First-principles data

CoNiIr (C2/m) was studied in HSE06, where its calculated band gap equals 0.00 eV. SnSr4Te5 (I4/mmm) was studied in sX-LDA, where its calculated band gap equals 1.09 eV. iodine (P2/c) (-1% (001) biaxial strain) was studied in LDA, where its calculated band gap equals 0.54 eV. Measurements on unstrained I (Cmce) find a band gap of 1.3 eV. PbSi3 (P3m1) (on the lattice of SnSi3) was studied in HSE12s, where its calculated band gap equals 0.00 eV. OsBa3O6 (P-1) was studied in HSE06, where its calculated band gap equals 1.00 eV. Mo3W5 (P4/mmm) was studied in MS-B86bl, where its calculated band gap equals 0.00 eV. La10OSe14 (I41/acd) (geometry: r2SCAN-rVV10) was studied in HSE06 with spin-orbit coupling, where its calculated band gap equals 2.16 eV. Within HSE06, Mn2CrBr6 (C2/m) is found to have a calculated band gap of 2.29 eV. DySm2Tl3S6 (C2/m) was studied in HSE06 (remark: 4f levels left out), where its calculated band gap equals 2.22 eV. Y3Gd2CaNaO5Br2Cl4 (Cm) was studied in HSE06, where its calculated band gap equals 0.90 eV. Within r2SCAN0, HfBaAs2O8 (C2/m) is found to have a calculated band gap of 7.19 eV. Zr3Pd2NiAl3 (P-62m) (-0.5% uniaxial strain along [11-20]) was studied in TPSS, where its calculated band gap equals 0.00 eV. SnPbBaO4 (Cmcm) was studied in LAK, where its calculated band gap equals 3.36 eV. orthorhombic beryllium silicon nitride was studied in HSE06@PBE, where its calculated band gap equals 6.51 eV. CaLa2ScTe4 (P2/m) was studied in r2SCAN+rVV10, where its calculated band gap equals 0.00 eV. LaPbSbO6 (P312) (on the lattice of LaSnSbO6) was studied in r2SCAN, where its calculated band gap equals 3.09 eV. Within PBE0-1/3, γ-triphosphorus pentanitride (Imm2) (external pressure of 4 GPa) is found to have a calculated band gap of 5.73 eV. As measured, P3N5 (amorphous) has an optical gap of 5.1 eV (film, approximate value). Within evGW@r2SCAN, WPtBaO6 (P312) is found to have a calculated band gap of 3.96 eV. Rb2AgF3 (C2/c) was studied in HSE06, where its calculated band gap equals 4.14 eV. NdGdOs2P2O2 (P4mm) was studied in HSE06 (remark: 4f levels left out), where its calculated band gap equals 0.00 eV. Ca4CsAs3 (P4/mmm) was studied in GW (G₀W₀@r2SCAN), where its calculated band gap equals 1.64 eV. Within LDA, Al4Cr3 (I4/mmm) ((001) in-plane biaxial strain of -2.4%, no out-of-plane cell relaxation) is found to have a calculated band gap of 0.00 eV. NaBeP (P63/mmc) was studied in HSE06, where its calculated band gap equals 2.18 eV. Within HSE06, TlYCdCl6 (P-31c) is found to have a calculated band gap of 4.67 eV.